Calculated properties

Li3ScBr4Cl2 (space group C2) / DFT-HSE06 / theoretical E_gap: 4.6 eV
Sr₂NiPt₄Ga₃ (space group P4̄m2) / DFT-r2SCAN / atomic volume: 19 A^3/atom
ScAlF₆ (space group Fm3̄m) / r2SCAN+D3(BJ) / lowest zone-center optical phonon frequency (negative if imaginary): -44.80 cm⁻¹ / mean high-frequency relative permittivity: 1.999 / mean long-wavelength refractive index: 1.414 / linear birefringence (e-ray index minus o-ray index): 0.000
SiC3 (space group Pnnm) / r2SCAN+rVV10 / smallest eigenvalue of the plasma frequency tensor: 1.51 eV / intermediate-to-maximum principal plasma frequency ratio: 0.51 / planar-surface αs: 59 % / visible light transmission (VLT) at 10 nm film thickness: 88 % / plasmonic figure of merit −ε′/ε″ at 1064 nm: 1.95 / reflectance at 1064 nm: 60 %
CsCdZn₃As₃ (space group Pmm2) / OFR2 / atomic volume: 24 A^3/atom
Y₂ZnMnO₆ (space group P2₁/c) / r2SCAN+U / shear modulus μ: 83.2 GPa / elastic modulus: 218 GPa / Poisson's ratio: 0.31 / density: 5.95 g/cm3 / bulk modulus (K): 189 GPa / AU: 0.19
EuPd₂Ge (space group Pnma) / DFT-r2SCAN / Vzz(Eu): 9.79 ×10²¹ V/m² / EFG asymmetry (Eu): 0.54 / Eu quadrupolar coupling magnitude: 214 MHz / highest zero-field quadrupole resonance frequency of the Eu nuclei: 61.0 MHz / Vzz(Pd): 6.92 ×10²¹ V/m² / EFG asymmetry (Pd): 0.78
Na3BeF5 (space group I4/mcm) / DFT-r2SCAN (remark: without LO-TO splitting) / maximum zone-center phonon frequency (no LO-TO splitting): 891 cm⁻¹
NaCd₄P₃ (space group R3̄m) / strained cells' levels (r2SCAN, without spin-orbit coupling) / electron DP constant: 3.9 eV
CuMg₂F₆ (space group Cmce) / DFT-r2SCAN / net magnetization: 0.1 Bohr magnetons per atom
Rh₄Ni (space group I4/m), (100) facet, 8.8 Å film / HSEsol / theoretical E_gap: 0.0 eV
C₁₂H₁₄Cl₂I₄N₂Pb (space group P2₁/c) / r2SCAN+rVV10 / bulk modulus B: 12 GPa
MnCrWO₆ (space group P1̄) / r2SCAN+U / hole mass along an axis tilted 10° from [11̄0]: 5.8 mₑ / hole effective mass at 3 degrees from the direction perpendicular to the ab plane: 9.2 mₑ / hole mass along an axis tilted 10° from [110]: 11 mₑ
strontium metatantalate (SrTa₂O₆) (space group P4/mmm), n-type carriers / HSE06 + spin-orbit coupling / absolute Seebeck coefficient S(T = 900 K) at doping level N = 1e+18 cm⁻³: -613 μV/K / absolute Seebeck coefficient S(T = 900 K) at doping level N = 1e+19 cm⁻³: -416 μV/K / absolute Seebeck coefficient S(T = 900 K) at doping level N = 1e+20 cm⁻³: -225 μV/K / absolute Seebeck coefficient S(T = 900 K) at doping level N = 1e+21 cm⁻³: -72 μV/K
AgMgScF6 (space group P-31c) / DFT-HSE06 / theoretical E_gap: 5.2 eV
BaPt2InGa (space group P4/nmm) / DFT-r2SCAN / Fermi-level DOS projected onto Ba 5d orbitals (per eV per Ba atom): 0.43 / Fermi-level DOS projected onto Pt 5d orbitals (per eV per Pt atom): 0.30 / Fermi-level DOS projected onto In 5s orbitals (per eV per In atom): 0.083 / Fermi-level DOS projected onto In 5p orbitals (per eV per In atom): 0.66 / Fermi-level DOS projected onto Ga 4s orbitals (per eV per Ga atom): 0.11 / Fermi-level DOS projected onto Ga 4p orbitals (per eV per Ga atom): 0.34
Cu3Au-type Pt₃In / the RPA on formation and cohesion (on r2SCAN's orbitals) (remark: from fcc In) / random-phase-approximation (RPA) formation energy: -0.445 eV per atom
arsenopyrite (iron arsenide sulfide), O substituting for S / r2SCAN with HSE06 band edges / (2+/1+) double donor level above the valence band: 0.44 eV / (2+/1+) double donor level below the conduction band: 0.84 eV / (1+/0) donor level above the valence band: 0.50 eV / (1+/0) donor level below the conduction band: 0.78 eV / (0/1-) acceptor level above the valence band: 0.95 eV / (0/1-) acceptor level below the conduction band: 0.33 eV
NiFe₂Te₂ (space group Ibam) / r2SCAN+rVV10 / Fermi-level DOS including spin-orbit effects: 0.08 per eV per atom
Zr₂ZnAl₃ (space group R3̄m), (022̄1) facet / DFT-r2SCAN / surface energy γ: 1.8 J m-2
KP (space group P212121) / r2SCAN and r2SCAN+rVV10 (remark: signs depend on the cell's orientation) / electro-optic coefficient r41: 0.96 pm/V / electro-optic coefficient r63: 0.65 pm/V / electro-optic coefficient r52: 0.41 pm/V
CoPd₂F₉ (space group P3̄), temperature: 300 / DFT-r2SCAN (remark: without scattering by spins) / κL along the highest-κ direction at 300 K (r2SCAN, BTE): 10.81 W/(m·K) / isotopically pure average lattice thermal conductivity at 300 K (r2SCAN, BTE): 8.57 W/(m·K) / r2SCAN-BTE κl ∥ a at 300 K: 7.39 W/(m·K) / lattice thermal conductivity along the b axis at 300 K (BTE, r2SCAN): 7.39 W/(m·K) / lattice thermal conductivity along the c axis at 300 K (BTE, r2SCAN): 10.81 W/(m·K)
SnSi₆ (space group Cmmm) / DFT-r2SCAN / atomic volume: 21 A^3/atom
MnFeIr4Co2 (space group Pmmm), 1 + 1 superlattice / mBEEF (remark: doubtful: it includes the strain energy of another functional's geometry) / formation energy: -0.1 eV per atom
V₂CoIr₂CuAl₂ (space group P4̄m2) / DFT-r2SCAN / saturation magnetisation μ_0M_s: 0.26 T / spin polarization at the Fermi level: -37 %
1T-TaSe2 (space group P-3m1) / DFT-r2SCAN / near-Fermi-level density of states (DOS, window half-width ≈ 0.2 eV): 0.510 states/eV per atom / average Fermi velocity: 5.289 10⁵ m/s
KNaBi₂Cl₈ (space group P2/m) / r2SCAN+rVV10 / E_hull: 54 meV atom⁻¹ / cohesive energy per atom: 3.00 eV per atom / density: 3.55 g/cm3 / SOC-corrected formation energy: -1.457 eV per atom
ScFe₆Ge₄ (space group R3̄m) / DFT-r2SCAN / bulk modulus B: 140 GPa
YPtAl₃ (space group I4mm) / DFT-r2SCAN / L* value: 80 / color coordinate a*: 1 / colour coordinate b*: 3 / CIE 1976 a,b chroma: 3
FrY₂F₇ (space group Cmmm) / DFT-HSE06 / theoretical smallest direct gap: 8.70 eV / theoretical band gap with SOC: 8.12 eV / theoretical lowest direct bandgap including spin-orbit interaction: 8.36 eV
YZn2Ge (space group P4/mmm) / DFT-HSE06 / lowest zone-center optical phonon frequency (negative if imaginary): 66.07 cm⁻¹
bismuth nickel oxide (BiNiO₃) (space group R3̄) / DFT-HSE06 / maximum absolute local magnetic moment on Ni (atomic-sphere integration): 1.67 μ_B / maximum absolute local magnetic moment on O (atomic-sphere integration): 0.19 μ_B [measured: BiNiO3 (P-1): ordered moment 1.76 μB (for Ni, 5 K, neutron powder diffraction)]